spinel MnO2, compare: structure | PBE against the same structure | PBE energy relative to the lower-energy structure reported in the trial: 58 meV atom⁻¹
filled skutterudite SrOs4As12 | a learned potential, Reuss's bound at 300 K, on a structure that the potential relaxed and DFT didn't | MLFF Reuss bound on the bulk modulus at T = 300 K: 139.9 GPa
Ga2PSb in P3m1, trigonal, under an applied pressure of 3 GPa | DFT (PBEsol) | average DOS within approximately ±0.2 eV of the Fermi level: 0.044 states/eV per atom
CaLa3CuSb4 in R3m, rhombohedral | DFT (PBE) | ρ_calc: 5.89 g/cc | E_compound − E_competing phases: 37 meV atom⁻¹ | cohesive energy (E_coh): 4.25 eV per atom | DOS at the Fermi level: 0.15 per eV per atom
2H delafossite CuInO2 | DFT (PBEsol) (remark: without LO-TO splitting) | top zone-centre optical mode: 710 1/cm; vs experiment: CuInO2 (3-layer polytype, R-3m): highest zone-centre phonon 678 cm⁻¹ (powder, Raman)
Janus PtSSe in P3m1, sheet, 1 layer | PBE+D3(BJ) | energy of cleavage: 0.64 J/m^2
TiNiB in Cmcm, orthorhombic, compare: mixture | DFT (LDA) | computed E_g (LDA): 0.00 eV
In2GaN3 in I4/mmm, tetragonal, with the lattice vectors of Sc2GaN3 | DFT (PBEsol) (remark: without LO-TO splitting) | top zone-centre optical mode: 700 1/cm
In3GaAs4 in P-4m2 | PET-OMAD-S (machine-learned potential) | shear modulus (VRH average): 25.61 GPa | VRH Young's modulus: 66.26 GPa | second-order elastic constant C11: 92.73 GPa | second-order elastic constant C12: 23.44 GPa | second-order elastic constant C13: 43.36 GPa | second-order elastic constant C33: 76.34 GPa
Na2LiAlF6 in R-3, rhombohedral | DFT (r2SCAN) | volume: 10.4 Å3/atom; vs experiment: Na2LiAlF6 (P21/c): volume 10.65 Å³/atom (diffraction)
Mg2Sn(CN2)N2 in P-3m1 | DFT (r2SCAN) | ΔE_f: -0.59 eV per atom
double perovskite Cs2KScCl6 | r2SCAN0 | net magnetic moment μ: 0.00 μB/atom
NaNbSi2O7·3H2O in Cc | hybrid DFT (HSE06) | computed lowest direct bandgap: 5.43 eV
W2Mo in I4/mmm | DFT (r2SCAN) | computed E_g: 0.00 eV
PdAs in Fm-3m, cubic, wavelength: 532, thickness: 10 | PBEsol, for the best-conducting or the mean polarisation (remark: above a zero of ε1 at 3.62 eV that is too damped to count) | lowest plasmon energy for the most conductive or the average polarisation: 17.79 eV
PdSe2 in Pnnm, orthorhombic | PBEsol with the coupling to phonons | electronic heat capacity coefficient γ_el: 7.72 mJ/(mol K²)